Calculated properties

Task: estimate the r2SCAN-L result for Sr2Au6In (Fm-3m) (at 2 GPa).
Answer: cell volume per atom 24 Å³ per atom

Q: What does r2SCAN give for ZnS (P6₃mc)?
A: The cell volume per atom is 20 Å³ per atom.
In the lab, ZnS (10-layer polytype, P63mc) shows a volume of 19.76 Å³/atom (diffraction).

Task: estimate the r2SCAN+rVV10 result for Y₃BiS₆ (P2₁/m).
Answer: cell volume per atom 24 Å³ per atom

Task: estimate the r2SCAN result for YZr₄N₄ (C2/m).
Answer: cell volume per atom 14 Å³ per atom

Q: What does r2SCAN give for CsKMgCl₄ (Pnma)?
A: The cell volume per atom is 38 Å³ per atom.

Task: estimate the MACE-MPA-0 (machine-learned potential) result for Zr₃Ti₃CoSeS (P-6).
Answer: cell volume per atom 17 Å³ per atom

Q: What does r2SCAN give for SrRuIn4 (Cmcm)?
A: The cell volume per atom is 25 Å³ per atom.

Task: estimate the OFR2 result for Ru₃RhAl₄ (Pmmm).
Answer: cell volume per atom 13 Å³ per atom

Task: estimate the PBEsol result for Y₈Te₃ (C2/m) (biaxial ε_∥ = -1%, (100) plane).
Answer: cell volume per atom 28 Å³ per atom

Q: What does PET-OMat-S (machine-learned potential) give for TaAl₃ (P6₃/mmc)?
A: The cell volume per atom is 16 Å³ per atom.
In experiments on TaAl3 (I4/mmm), the volume is 15.75 Å³/atom (293 K, diffraction).

Q: What does r2SCAN+U+rVV10 give for K₂LiNiBr₆ (R-3m)?
A: The cell volume per atom is 27 Å³ per atom.

Q: What does PET-OMAD-S (machine-learned potential) give for Ga₄AlAs₃N₂ (C2)?
A: The cell volume per atom is 17 Å³ per atom.

Task: estimate the r2SCANh result for HgCd₅O₆ (C2/m).
Answer: cell volume per atom 13 Å³ per atom

Task: estimate the r2SCAN result for Dy₅Ho₃N₈ (R-3m).
Answer: cell volume per atom 14 Å³ per atom

Task: estimate the r2SCAN result for YSc2In (Immm).
Answer: cell volume per atom 26 Å³ per atom

Q: What does r2SCAN give for GeTaO₄ (Cmcm)?
A: The cell volume per atom is 12 Å³ per atom.